First-principles data

α-Al2O3 (space group R-3c), Y on Al's site next to a vacancy of Al by r2SCAN meta-GGA (remark: Y_Al–v_Al can rearrange into a lower defect) => acceptor level (0/−) above E_v 0.64 eV, transition level (−/3−) above E_v 1.18 eV
YAgRbF5 (space group C2/c) by r2SCAN shifted to the HSE06 gap => n at 589 nm along the indicatrix axis 15° from the crystallographic c axis 1.47, refractive index at 589 nm for light polarized at 27° to a 1.49, index of refraction along b at a wavelength of 589 nm 1.49
HfSiO4 (space group I41/amd) by MACE-MPA-0 (machine-learned potential) => average volume per atom 11 Å³ per atom; vs lab value: volume 10.73 Å³/atom (diffraction)
ReThB4 (space group Cmmm) by HSE06 + SOC => undoped electrical conductivity over relaxation time along the c axis at 300 K 170 ×10¹⁸ per Ω m s, undoped electrical conductivity over relaxation time along the c axis at 600 K 170 ×10¹⁸ per Ω m s, undoped electrical conductivity over relaxation time along the c axis at 900 K 170 ×10¹⁸ per Ω m s